Calculated properties

CaScGe in P4/nmm / r²SCAN / CIELAB lightness L*: 72 / colour parameter a*: 4 / b* coordinate in CIELAB colour space: 0.00 / C* (CIELAB color): 4
tetragonal BaAgSF in #129 / r²SCAN / frequency of the highest phonon mode: 353 cm-1 / highest zone-center longitudinal optical phonon frequency: 353 cm-1 / mean phonon frequency: 147 cm-1 / Debye temperature Θ$_D$ based on the mean phonon frequency ⟨ω⟩: 282 K / maximum phonon gap: 0 cm-1 / zero-point vibrational energy: 27.3 meV/atom
tetragonal MnMg$_3$Se$_4$ in #111 / r2SCAN+rVV10 / magnetization M: 0.00 Bohr magnetons per atom
CsCu3O2 in P-3m1 / r²SCAN / volume: 21.0 Å3/atom [experimental value: volume = 21.65 Å³/atom (diffraction)]
Fm-3m K2S(110) on P-4m2 AlInAs2(100) [zincblende (110)] / r2SCAN+rVV10 / work of separation: 0.75 J/m² / shortest nearest-neighbor distance across the interface: 2.29 Å / dipole-induced potential shift at the interface: -2.79 eV
Bi-IV (100) surface, top layer Bi, then 2 Bi / r2SCAN+rVV10 / outward shift δz of outer Bi atoms with respect to mid-slab: -0.12 Å
triclinic Ca$_2$CoAlO$_5$ in #1 / r2SCAN+U shifted to the HSE06 gap / refractive index n (λ → ∞): 2.13 / electronic contribution to the dielectric constant: 4.54 / index of refraction n for 589 nm light: 2.64 / zero-frequency electronic birefringence Δn(0): 0.432 / Δn at 589 nm: 0.881 / photon energy at which the direct absorption coefficient reaches 1 μm⁻¹: 2.08 eV
PtTe$_2$/1L-MoTe$_2$ contact / r2SCAN+rVV10 / rigid work of separation: 0.279 J/m² / interlayer spacing at the contact: 3.711 Å / contact work function: 4.387 eV / VL shift on addition of the two-dimensional layer: -0.102 eV
CrB-type ScSi / GGA-PBEsol / N(E) within ~0.2 eV of E$_F$: 0.524 states/eV per atom / average v$_F$: 4.274 10⁵ m/s
cubic V$_6$RuGe in #200 / r²SCAN / σ$_{abs}$/V for a small spherical nanoparticle in water at λ = 400–700 nm: 11 μm²/μm³ / σ$_{abs}$/V for a small spherical nanoparticle in water at λ = 700–1350 nm: 2.7 μm²/μm³
MoGeSi in I4mm, (110) surface / r²SCAN / surface energy: 2.07 J/m²
LiPbF3 in R3c / r²SCAN / elastic constant C$_{11}$: 87.6 GPa / elastic constant C$_{12}$: 30.1 GPa / elastic constant C$_{13}$: 19.4 GPa / elastic constant C$_{33}$: 69.2 GPa / elastic constant C$_{44}$: 23.9 GPa / elastic constant C$_{14}$: 7.2 GPa
monoclinic InTeSe$_3$ in #11 / r2SCAN+rVV10 / volume: 27.9 Å3/atom
DyAg(C2O4)(SO4)·H2O in C2/m / r2SCAN+rVV10 / per-atom electron population of the occupied C(2p) states: 1.9 / centre of gravity of the occupied C 2p states with respect to the top of the valence band: -7.21 eV / per-atom electron population of the occupied S(3p) states: 1.2 / centre of gravity of the occupied S 3p states with respect to the top of the valence band: -6.90 eV / per-atom electron population of the occupied O(2p) states: 4.8 / centre of gravity of the occupied O 2p states with respect to the top of the valence band: -3.99 eV
hexagonal PrVGe$_3$ (10-11) surface in #194, top layer Ge, then Pr / r²SCAN / work function φ: 3.69 eV
tetragonal ScIn$_2$Al in #123, lattice parameters set to YIn$_2$Al values / r²SCAN / lowest zone-center optical phonon frequency (negative if imaginary): 75.37 cm-1 / ab-plane electron-phonon resistivity at room temperature: 17.84 μΩ cm / c-axis electron-phonon resistivity at room temperature: 20.62 μΩ cm / λ: 0.592 / mean free path of electrons at room temperature: 7.150 nm
orthorhombic C$_5$H$_9$N$_2$O$_8$Yb in #20 / r2SCAN+rVV10 / per-atom electron population of the occupied Yb(4f) states: 13 / centre of gravity of the occupied Yb 4f states with respect to the top of the valence band: -1.15 eV / per-atom electron population of the occupied C(2p) states: 2.0 / centre of gravity of the occupied C 2p states with respect to the top of the valence band: -5.84 eV / per-atom electron population of the occupied O(2p) states: 4.7 / centre of gravity of the occupied O 2p states with respect to the top of the valence band: -2.95 eV
monoclinic ScGa$_2$AlN$_4$ in #10 / GGA-PBEsol (remark: without LO-TO splitting) / top zone-centre optical mode: 701 cm-1
Zr5Zn4 in Im-3m / r²SCAN / volume: 19.0 Å3/atom
ScMgHf in P4/nmm / r²SCAN / wavelength of the reflectance dip: 430 nm / reflectance at the dip: 46 %
trigonal EuSnSbO$_6$ in #149 / r²SCAN / effective mass of conduction electrons within the a–b plane: 9.3 m0 / electron effective mass along [001]: 7.8 m0
MgZrCo in Cmcm / r²SCAN (remark: With all its spins parallel, the crystal lies 15 meV per spin above this order in r2SCAN, which is far less than in the model. So its spins don't follow the model, and none of these values can be relied on) / antiferromagnetic ordering temperature: 243 K / mean-field critical temperature: 348 K / paramagnetic Curie temperature θ$_p$: 109 K
rhombohedral V$_5$Ga$_2$C$_3$ in #166 / r²SCAN / avg. Bader vol. (V): 9.0 Å3 / avg. Bader vol. (Ga): 17.8 Å3 / avg. Bader vol. (C): 10.5 Å3
tetragonal MgYSn$_2$ in #123 / HISS / N(E) within ~0.2 eV of E$_F$: 0.444 states/eV per atom / average v$_F$: 7.227 10⁵ m/s / polycrystalline shear modulus in the Voigt-Reuss-Hill approximation: 24.32 GPa / modulus of elasticity (Hill average): 64.43 GPa / elastic tensor component C$_{11}$: 77.13 GPa / elastic tensor component C$_{12}$: 53.08 GPa